Simulation summary

We ran PBEsol on CsCl-type CuPd (external pressure of 5 GPa) and found that its V/N is 12.7 Å^3/atom. In the lab, CuPd (Pm-3m) at ambient pressure shows a volume of 13.34 Å³/atom (diffraction).
When antifluorite dirubidium sulfide (#225) is calculated with GW (G0W0 from PBE), the calculated min. direct gap is 4.025 eV.
When Zr3ReIn (I4mm) is calculated with r2SCAN, the magnetization M is 0.00 μ_B/atom.
We ran PBEsol, Reuss's bound at 300 K on Li2MnZr2Br12 (P-31m) and found that its B$_R$ (300 K, PBEsol) is 11.6 GPa.
We ran r2SCAN+D4 on As$_2$S$_3$ (arsenious sulfide) (#5) and found that its ρ is 3.34 g cm⁻³ and its E$_{hull}$ (compound itself excluded from the hull) is 9 meV/atom. In the lab, As2S3 (orpiment, monoclinic, P21/c) shows a density of 3.46 g/cm³.
We ran r2SCAN+rVV10 on GaGeLiSe$_4$ (#82) and found that its ρ is 4.59 g cm⁻³ and its E$_{coh}$ is 3.48 eV/atom.
When BaIn$_2$Mg$_2$ (#139) is calculated with r2SCAN, the ρ is 4.61 g cm⁻³, the E$_{hull}$ (compound itself excluded from the hull) is -22 meV/atom, the E$_{coh}$ is 2.47 eV/atom and the total DOS at the Fermi energy is 0.44 per eV per atom.
When As$_2$CoK$_2$ (#63) is calculated with r2SCAN+rVV10 (remark: the magnetic order is undecided), the magnetization M is 0.38 μ_B/atom.